DFT results

Formula, Symmetry, Case, expt., Method, Remark, Result
YMnCo4, F-43m, -, -, LDA+U, -, total magnetic moment per atom 1.3 Bohr magnetons per atom
C13H20N2O (prilocaine), P-1, "missing H atom, Wyckoff 2i, x = 0.09, y = 0.23, z = 0.51, at equilibrium with the decomposition phases", -, r²SCAN+rVV10 with HSE06 band edges, -, E_form at the VBM (q = +1) 0.70 eV; E_form at the VBM (q = 0) 1.41 eV; E_form at the VBM (q = -1) 5.31 eV
LaBi3S6, P21/m, -, -, r²SCAN+rVV10, -, Pugh ratio (K/G) 2.35; longitudinal wave velocity 3.48 km/s; shear sound velocity 1.81 km/s; mean sound speed 2.03 km/s; Debye temperature θD 204 K; minimum lattice thermal conductivity κ_min 0.45 W m-1 K-1
vanadium(110)–Sr-terminated strontium hafnate (010) interface, -, -, -, r²SCAN+rVV10, -, vertical distance across the interface 2.39 angstrom
BiPdTe, P213, "(110) surface, ending in half a plane of Te over BiPd2Te", -, r²SCAN+rVV10, -, direction-averaged surface stress (tensile positive) 1.3 N/m
Sc3GeSe2, Immm, -, -, r²SCAN, -, σ_abs/V for a small spherical nanoparticle in water at λ = 400–700 nm 15 μm²/μm³; σ_abs/V for a small spherical nanoparticle in water at λ = 700–1350 nm 9.4 μm²/μm³
Mg2In9Bi, P4/mmm, -, -, r²SCAN, -, shortest In–Bi bond length 3.21 angstrom; dNN(In–In) 3.21 angstrom; shortest Mg–In bond length 3.21 angstrom
tetragonal iron hemiboride, I4/mcm, -, "ordered moment 1.9 μB (tetragonal CuAl2-type, for Fe)", revTPSS, -, spin contribution to the Fe magnetic moment 1.95 Bohr magnetons
CaYCo, Cmcm, ferromagnetic (001) sheets with alternating magnetization, -, r²SCAN, -, mean atomic volume 28 Å³/atom
Na3TbHfO5, Fddd, -, -, r²SCAN, -, heat of formation -2.9 eV/atom
MoMnIrSi, Imm2, -, -, GGA-PBEsol, -, total magnetic moment per atom 0.5 Bohr magnetons per atom
Cu3Zn, I4/mmm, -, -, r²SCAN, -, real part ε1 of the complex permittivity for 633 nm light -15; ε″(633 nm) 2.4
Sr2Np2N5, Ima2, -, -, r²SCAN shifted to the HSE06 gap, -, refractive index in the long-wavelength limit 2.96; electronic part of the relative permittivity (εel) 8.78; n at 589 nm 3.70; Δn(λ → ∞) 0.139; birefringence at 589 nm 0.284; direct-transition absorption onset at α = 1 × 10⁴ cm⁻¹ 1.82 eV
Zr8Ni3Ge, P422, on the lattice of Zr8Si3Ge, -, GGA-PBEsol, -, electronic DOS in a window of about ±0.4 eV centered on the Fermi energy 1.288 states/eV per atom
Re3B/gallium nitride (10-10) Schottky contact, -, -, -, r²SCAN with HSE06 band edges, this method failed its lab check, φBn 0.91 eV; φBp 2.24 eV
KW5ReSbTe7, P1, -, -, "a learned potential, on a structure that the potential relaxed and DFT didn't", -, "volume of the MLFF-optimized structure without DFT optimization 25.13 Å³/atom; MLIP formation energy (MLIP-relaxed structure, no DFT relaxation) -0.102 eV/atom; energy relative to competing phases from a machine-learning potential, on a geometry optimized with the potential but not with DFT 127 meV atom⁻¹"
Mn2P (dimanganese phosphide), Fm-3m, -, Mn2P (P-62m): density 6.333 g/cm³ (X-ray), r²SCAN, -, ρ_calc 5.43 g/cm³; decomposition energy ΔEd (compound minus competing phases) 77 meV atom⁻¹; cohesive energy (E_coh) 3.76 eV/atom; density of states at the Fermi energy 0.36 per eV per atom
Zr3I2Br4, P3m1, -, -, r²SCAN+rVV10, -, electron DOS effective mass 2.2 m0; effective density of states in the conduction band at 300 K 7.9e+19 cm⁻³; energy distance from the lowest conduction band to the next 0.06 eV; hole mass 0.68 m0; density-of-states mass md* for holes 1.4 m0; hole effective density of states (Nv) at 300 K 4.2e+19 cm⁻³
In2Al5Sb6As, R3m, -, -, PBE0-1/3, -, calculated lowest direct bandgap 1.744 eV; median optical transition energy 5.380 eV
Ti3Mn2Ni5Sb5, Imm2, -, -, r²SCAN, -, shear elastic modulus 67 GPa; modulus of elasticity in tension 171 GPa
Bi2Te3 (dibismuth tritelluride), Pnma, -, -, r²SCAN+rVV10, elastically unstable, C44 15.2 GPa; C55 20.4 GPa; C66 -1.2 GPa
TiRuIrPt, Pmmm, -, -, HSE, doubtful: it includes the strain energy of another functional's geometry, heat of formation -0.8 eV/atom
Ag2GaAlTe4, I-4, for T = 300 K, -, r²SCAN+rVV10, -, upper cut-off frequency enclosing 50% of the integrated spectral thermal conductivity κ(ω) 20 cm^-1; upper cut-off frequency enclosing 90% of the integrated spectral thermal conductivity κ(ω) 71 cm^-1
MnTeS, F-43m, -, -, r²SCAN, -, average Bader volume per Mn atom 10.6 Å3; average Bader volume per Te atom 32.6 Å3; average Bader volume per S atom 26.3 Å3
WMoTe3Se, P3m1, for T = 300 K, -, r²SCAN+rVV10, -, upper cut-off frequency enclosing 50% of the integrated spectral thermal conductivity κ(ω) 55 cm^-1; upper cut-off frequency enclosing 90% of the integrated spectral thermal conductivity κ(ω) 93 cm^-1
Mg2SnSiN4, I-42m, uniaxial strain ∥ [100]: -1.5%, -, r²SCAN, -, lowest ω_opt(Γ) (< 0 if imaginary) 209.2 cm^-1; direction-averaged optical dielectric constant 4.928; static refractive index n(0) averaged over directions 2.220
Mg2Mn3O8, P63mc, -, -, r²SCAN+U, -, mean atomic volume 10 Å³/atom
ordered Mg0.75Zn0.25S, Pmn21, temperature: 300, -, r²SCAN+rVV10, -, "r2SCAN-BTE phonon thermal conductivity at 300 K, maximised over all directions 14.43 W m-1 K-1; mean κ_lat at 300 K with no phonon–isotope scattering (r2SCAN phonon BTE) 14.25 W m-1 K-1; r2SCAN BTE 4ph share of heat-carrying phonon scattering at T = 300 K 9.7 %; κ-weighted median phonon MFP (r2SCAN, BTE, 300 K) 89.9 nm; r2SCAN phonon thermal conductivity in the a direction at 300 K from Boltzmann transport theory 14.43 W m-1 K-1; component of the lattice thermal conductivity tensor along b at 300 K (DFT-r2SCAN, BTE) 12.06 W m-1 K-1"
Ti2WCr3, P4/mmm, -, -, GGA-PBEsol, -, calculated electronic band gap 0.0 eV
Pd6Sn2As, P-62m, -, -, r²SCAN, -, "resistivity × MFP, worst axis 23.9 ×10⁻¹⁶ Ω m²"
Al3PSb2, P3m1, uniaxial strain ∥ [0001]: -1.6%, -, GGA-PBEsol, -, lowest ω_opt(Γ) (< 0 if imaginary) 34.65 cm^-1; isotropic average of the lattice thermal conductivity tensor at 300 K 18.49 W m-1 K-1; in-plane (⊥ c) lattice thermal conductivity at 300 K 21.15 W m-1 K-1; lattice thermal conductivity (κxx + κyy + κzz)/3 at 300 K with one isotope per element 18.72 W m-1 K-1
VMnCd, I4mm, -, -, GGA-PBEsol, -, lowest ω_opt(Γ) (< 0 if imaginary) 122.3 cm^-1